Computed values

At the GGA-PBEsol level, Ti4Mo3 (R-3m) shows a C33 of 209.0 GPa, a C44 of 49.19 GPa, a polycrystalline Poisson's ratio ν (Hill average) of 0.393, an aggregate compressional wave velocity V_P of 5.610 km/s, a speed of sound (shear waves, polycrystal) of 2.355 km/s and a θ_D^el of 317.4 K. At the GAM level, LuOH (R-3m) shows a C33 of 163.0 GPa, a C44 of 47.68 GPa, a polycrystalline Poisson's ratio ν (Hill average) of 0.310, an aggregate compressional wave velocity V_P of 4.577 km/s, a speed of sound (shear waves, polycrystal) of 2.401 km/s and a θ_D^el of 345.0 K. According to r²SCANh, antifluorite Be2B (Fm-3m) has a C33 of 261 GPa, a C44 of 139 GPa and a C66 of 139 GPa. According to HSE, Ta2V2CN (P-3m1) has a C33 of 505.2 GPa, a C44 of 100.4 GPa, a polycrystalline Poisson's ratio ν (Hill average) of 0.278, an aggregate compressional wave velocity V_P of 6.295 km/s, a speed of sound (shear waves, polycrystal) of 3.489 km/s and a θ_D^el of 504.5 K. Measurements on Y (P63/mmc) find a C33 of 76.9 GPa and a C44 of 24.3 GPa (295 K, measured values compiled by Hearmon). According to optB86b-vdW, hcp Y (P6_3/mmc) has a C33 of 87.2 GPa and a C44 of 25.7 GPa. Measurements on CaMg(CO3)2 (R-3) find a C33 of 113 GPa (dolomite, 298 K) and a C44 of 39.8 GPa (dolomite, 298 K). At the r²SCANh level, dolomite CaMg(CO3)2 (R-3) shows a C33 of 118 GPa, a C44 of 43.1 GPa and a C66 of 71.7 GPa.